Calculated properties

compound; symmetry; system; method; result; expt.
PtGeSe; Pca2_1; element: Ge; PBEsol, harmonic; "ratio of the lowest phonon gap's upper edge to its lower (1 if there is no gap) by PBEsol 1.08; zero-point energy by PBEsol 32.9 meV per atom; vibrational entropy at 298 K by PBEsol 94.8 J/(mol K); mean frequency of Ge's vibrations by PBEsol 203 cm⁻¹; mean force constant of Ge by PBEsol 191 N/m; root-mean-square displacement of Ge along one axis at 0 K by PBEsol 0.0366 Å"; -
intermetallic TaMo2; I4/mmm; -; PET-OMAD-S (machine-learned potential); "lowest optical phonon at the zone centre (negative if imaginary) 160.7 cm⁻¹; mean linear thermal expansion coefficient at 300 K 5.276 10⁻⁶/K; thermal expansion coefficient across the c axis at 300 K 5.004 10⁻⁶/K; thermal expansion coefficient along the c axis at 300 K 5.820 10⁻⁶/K; mean Grüneisen parameter at 300 K 1.531; heat capacity at constant pressure at 300 K 70.68 J/(mol K)"; -
strontium lanthanum oxide (Sr7La2O10); R-3m; -; PET-MAD, harmonic (on a structure that the potential relaxed and DFT didn't); "ratio of the lowest phonon gap's upper edge to its lower (1 if there is no gap) by a learned potential 1; zero-point energy by a learned potential 41.7 meV per atom; vibrational entropy at 298 K by a learned potential 532 J/(mol K); harmonic heat capacity at 298 K by a learned potential 424 J/(mol K)"; -
lanthanum beryllium oxide (La2BeO4); P2_1/c; -; a learned potential, harmonic, on a structure that the potential relaxed and DFT didn't; "ratio of the lowest phonon gap's upper edge to its lower (1 if there is no gap) by a learned potential 1.09; zero-point energy by a learned potential 67.4 meV per atom; vibrational entropy at 298 K by a learned potential 142.8 J/(mol K)"; -
Gd2S3; Pnma; -; a learned potential, harmonic, on a structure that the potential relaxed and DFT didn't; "ratio of the lowest phonon gap's upper edge to its lower (1 if there is no gap) by a learned potential 1.06; zero-point energy by a learned potential 35.7 meV per atom; vibrational entropy at 298 K by a learned potential 154.0 J/(mol K)"; -
MoNiB; Pnma; -; a learned potential, quasi-harmonic to first order, at constant pressure, on a structure that the potential relaxed and DFT didn't; heat capacity at constant pressure at 300 K by a learned potential 61.5 J/(mol K); -
rock salt NaBr; Fm-3m; -; DFT-PBE; "mean linear thermal expansion coefficient at 300 K 44.07 10⁻⁶/K; mean Grüneisen parameter at 300 K 1.772; heat capacity at constant pressure at 300 K 52.16 J/(mol K); entropy at 298.15 K 88.72 J/(mol K)"; linear thermal expansion coefficient 41.8 10⁻⁶/K (cubic, single crystal), Grüneisen parameter 1.65 (NaCl structure, from thermal data), heat capacity 51.92 J/(mol K) (cubic, single crystal), standard entropy 86.82 J/(mol K) (B1, 298 K)
Li4B3N3Se2; R32; -; PBEsol, quasi-harmonic to first order, at constant pressure; heat capacity at constant pressure at 300 K by PBEsol 198 J/(mol K); -
cubic Nb3Sn; -; -; PBEsol with the coupling to phonons; Sommerfeld coefficient γ 82.33 mJ/(mol K²); Sommerfeld coefficient 54.8 mJ/(mol K²) (A15)
Sc2AlIn5; I4/mmm; -; PET-OMAD-S (machine-learned potential); "mean linear thermal expansion coefficient at 300 K 18.95 10⁻⁶/K; mean Grüneisen parameter at 300 K 2.180; heat capacity at constant pressure at 300 K 199.36 J/(mol K); entropy at 298.15 K 311.84 J/(mol K)"; -
Zn3(PO4)2; P21/c; element: Zn; a learned potential, harmonic, on a structure that the potential relaxed and DFT didn't; "ratio of the lowest phonon gap's upper edge to its lower (1 if there is no gap) by a learned potential 1.04; zero-point energy by a learned potential 86.6 meV per atom; vibrational entropy at 298 K by a learned potential 226 J/(mol K); mean frequency of Zn's vibrations by a learned potential 175 cm⁻¹; root-mean-square displacement of Zn along one axis at 298 K by a learned potential 0.087 Å"; Zn3(PO4)2 (phase not stated): standard entropy 237 J/(mol K) (298 K)
TaH; Cccm; element: H; PET-OMat, harmonic (on a structure that the potential relaxed and DFT didn't); "ratio of the lowest phonon gap's upper edge to its lower (1 if there is no gap) by a learned potential 5.15; zero-point energy by a learned potential 135.5 meV per atom; vibrational entropy at 298 K by a learned potential 39.0 J/(mol K); harmonic heat capacity at 298 K by a learned potential 25.8 J/(mol K); mean frequency of H's vibrations by a learned potential 1324 cm⁻¹; root-mean-square displacement of H along one axis at 298 K by a learned potential 0.124 Å"; -
yttrium nickel phosphide (YNi2P2); I4/mmm; -; DFT-PBEsol; "lowest optical phonon at the zone centre (negative if imaginary) 143.9 cm⁻¹; mean linear thermal expansion coefficient at 300 K 11.33 10⁻⁶/K; mean Grüneisen parameter at 300 K 2.013; heat capacity at constant pressure at 300 K 114.65 J/(mol K); entropy at 298.15 K 132.50 J/(mol K)"; -
C54 RuAl2; -; -; PET-OMAD-S (machine-learned potential); "lowest optical phonon at the zone centre (negative if imaginary) 124.2 cm⁻¹; mean linear thermal expansion coefficient at 300 K 8.499 10⁻⁶/K; mean Grüneisen parameter at 300 K 1.607; heat capacity at constant pressure at 300 K 65.49 J/(mol K); entropy at 298.15 K 66.99 J/(mol K)"; heat capacity 62.01 J/(mol K) (orthorhombic TiSi2 type, ceramic, 300 K, laser flash)
hafnium nickel tin germanide (Hf2Ni2SnGe); P-4m2; -; DFT-PBEsol; "mean linear thermal expansion coefficient at 300 K 7.874 10⁻⁶/K; mean Grüneisen parameter at 300 K 1.555; heat capacity at constant pressure at 300 K 142.14 J/(mol K); entropy at 298.15 K 191.16 J/(mol K)"; -
cesium potassium cadmium phosphide (Cs2K2CdP2); R-3m; element: K; r2SCAN+rVV10, harmonic; "ratio of the lowest phonon gap's upper edge to its lower (1 if there is no gap) by r2SCAN 1.13; zero-point energy by r2SCAN 19.8 meV per atom; vibrational entropy at 298 K by r2SCAN 340.2 J/(mol K); mean frequency of K's vibrations by r2SCAN 92 cm⁻¹; mean force constant of K by r2SCAN 22 N/m; root-mean-square displacement of K along one axis at 0 K by r2SCAN 0.074 Å"; -